First-principles data

compound; symmetry; system; functional; remark; result; measured
chromium sulfide chloride; P3m1; pressurized to 4 GPa; rev-vdW-DF2; -; "max. atomic spin moment ms 2.883 μ_B; magnetocrystalline anisotropy energy (MAE, easy axis positive) 0.015 meV atom⁻¹; K_MCA (> 0 for an easy axis) 0.141 MJ/m³; M_orb for the most magnetic atomic species -0.016 μ_B"; -
Sr₄HgPb₂; R3̄m; Ga-on-Pb substitution, 1/8 substitution; DFT (r2SCAN); -; max. atomic spin moment ms 0.310 μ_B; -
Mg₂V₃O₈; P6₃mc; with the lattice vectors of Mg₂Mo₃O₈; DFT-PBEsol; -; max. atomic spin moment ms 0.808 μ_B; -
Sr2La2NiW2O12; R-3m; -; hybrid DFT (HSE06); -; max. atomic spin moment ms 1.708 μ_B; Sr2La2NiW2O12 (R-3): ordered moment = 1.84 μB (for Ni, 1.7 K, neutron powder diffraction)
wolframite-type NiMoO4; P2/c; spins up-up-down; N12-SX; -; "max. atomic spin moment ms 1.654 μ_B; total energy relative to the ferromagnetically initialised calculation -12.76 meV per Ni atom"; NiMoO4 (C2/m): ordered moment = 1.62 μB (for Ni, 1.5 K, neutron powder diffraction)
CeAgGe(112̄0) surface; P6₃mc; slab thickness = 6.7 Å; PBEsol+SOC; -; "max. atomic spin moment ms 0.768 μ_B; largest magnitude of the atomic orbital moment μL 0.674 μ_B"; -
Ni₂Ge₃O₈(110) surface; C2/m; slab thickness = 14.6 Å; vdW-DF2; -; max. atomic spin moment ms 1.617 μ_B; -
Cd₂MnI₆; P3̄1m; with the lattice vectors of Ca₂MnI₆; DFT (LDA); -; max. atomic spin moment ms 4.300 μ_B; -
Sr₄CrFeO₆; C2/m; ε_[001] = -1.6%, uniaxial; DFT-PBEsol; -; max. atomic spin moment ms 2.318 μ_B; -
m-lanthanum niobate; -; vanadium-on-La substitution, 1/4 substitution; DFT (r2SCAN); doubtful: differences from other cells or methods may come from unequal k-meshes, smearings or other settings; max. atomic spin moment ms 1.583 μ_B; -
Mn₃B₇O₁₃Br; F4̄3c; parallel spin configuration; hybrid DFT (HSE06); -; max. atomic spin moment ms 4.197 μ_B; -
FePdNi₆; P6̄m2; neutral antisite Fe on the Ni sublattice (site 1 of 2), simulation box of 24 atoms; hybrid DFT (HSE06); -; max. atomic spin moment ms 3.488 μ_B; -